rhombohedral PbCs₄Br₆; rVV10 (remark: without LO-TO splitting); highest phonon wavenumber at q = 0 (without LO–TO splitting) 123 cm⁻¹ [lab value: PbCs4Br6 (R-3c): highest zone-centre phonon 126 cm⁻¹ (film, Raman spectroscopy)]
KSb₃S₅ (space group #14); r2SCAN+rVV10 (remark: without LO-TO splitting); highest phonon wavenumber at q = 0 (without LO–TO splitting) 347 cm⁻¹
In₄KRb₃As₄H₄ (space group #160); PET-OMAD-S (machine-learned potential) (remark: without LO-TO splitting); highest phonon wavenumber at q = 0 (without LO–TO splitting) 1402 cm⁻¹
ZrYF₆ (space group #225); SevenNet-0 (machine-learned potential) (remark: without LO-TO splitting); highest phonon wavenumber at q = 0 (without LO–TO splitting) 452 cm⁻¹
AlIn₄P₃As₂ (space group #44); DFT-PBEsol (remark: without LO-TO splitting); highest phonon wavenumber at q = 0 (without LO–TO splitting) 405 cm⁻¹
Pd₂B (space group #58), [001] axis strained uniaxially by +2%; DFT-HSE06 (remark: without LO-TO splitting); highest phonon wavenumber at q = 0 (without LO–TO splitting) 566 cm⁻¹
Ta₂LiNaS₄ (space group #164), (0001) biaxial strain, ε = -1%; DFT-PBEsol (remark: without LO-TO splitting); highest phonon wavenumber at q = 0 (without LO–TO splitting) 440 cm⁻¹
Rh₂BaAs₂ (space group #139), keeping the BaRh₂P₂ lattice; DFT-r2SCAN (remark: without LO-TO splitting); highest phonon wavenumber at q = 0 (without LO–TO splitting) 280 cm⁻¹